r²SCAN+rVV10 run on ThCu5Sb3 (P21/m) finished: average volume per atom = 19.0 Å3/atom
r2SCAN run on chalcopyrite CdGeP₂ (I-42d, tetragonal) finished: average volume per atom = 22.5 Å3/atom [experiment: volume = 22.15 Å³/atom (diffraction)]
r2SCAN run on monoclinic Sr₉Te₂Se (C2/m, monoclinic) finished: average volume per atom = 48.1 Å3/atom
PBEsol run on hexagonal NbMoRuC (P-6m2, hexagonal) finished: average volume per atom = 13.1 Å3/atom
r²SCAN+D3(BJ) run on orthorhombic RbNaLiH₃ (Imm2, orthorhombic) finished: average volume per atom = 15.4 Å3/atom
PET-OMat-S (machine-learned potential) run on hexagonal Mg₃Y₃RhCuZn (P-62c, hexagonal) finished: average volume per atom = 21.6 Å3/atom
r²SCAN+U run on trigonal RbFeTeO₆ (P312, trigonal) finished: average volume per atom = 15.7 Å3/atom
HSE06 run on cubic Cd₃ZnO₄ (P-43m, cubic) finished: average volume per atom = 15.1 Å3/atom
MS-PBEl run on trigonal BaSrAg₂P₂ (P-3m1, trigonal) finished: average volume per atom = 25.1 Å3/atom
r2SCAN run on Zr2Ta3Ge4 (P21/c) finished: average volume per atom = 17.4 Å3/atom
r2SCAN run on K2CaCd2O4 (C2/m) finished: average volume per atom = 17.6 Å3/atom
r2SCAN run on orthorhombic ZrPd₂Si₂ (Cmc2₁, orthorhombic) finished: average volume per atom = 15.8 Å3/atom
PBEsol run on orthorhombic Co₃NiAu₂Cu₂N₂ (Fmmm, orthorhombic) finished: average volume per atom = 11.0 Å3/atom
r2SCAN run on tetragonal Y₂MgZrO (P4/mmm, tetragonal) finished: average volume per atom = 21.0 Å3/atom
PBEsol run on LuGa2Al4P7 (Imm2), at 0.5 GPa finished: average volume per atom = 21.3 Å3/atom
r2SCAN run on cubic double perovskite Sr₂CrReO₆ finished: average volume per atom = 11.9 Å3/atom